Computed values

Compound, Symmetry, System, Method, Remark, Result, experiment
BaSr3Cl8, Pm-3m, -, HSE06@PBE, -, calculated energy band gap 6.6 eV, -
AgCuCoAl, F-43m, at 10 GPa, DFT (PBE), -, D(E) averaged from about 0.2 eV below to about 0.2 eV above EF 0.520 states/eV per atom; average band velocity magnitude at EF 4.896 10⁵ m/s, -
wurtzite BP, -, at 6 GPa, vdW-DF-cx, without LO-TO splitting, top zone-centre optical mode 836 1/cm, "BP (zinc blende, F-43m) at ambient pressure: highest zone-centre phonon = 794 cm⁻¹ (300 K, Raman scattering)"
CuHgO2, P21/c, -, r2SCAN+rVV10, -, D_calc 9.67 g cm⁻³; energy relative to the most stable decomposition products 33 meV per atom; cohesive energy Ec 3.23 eV atom⁻¹, -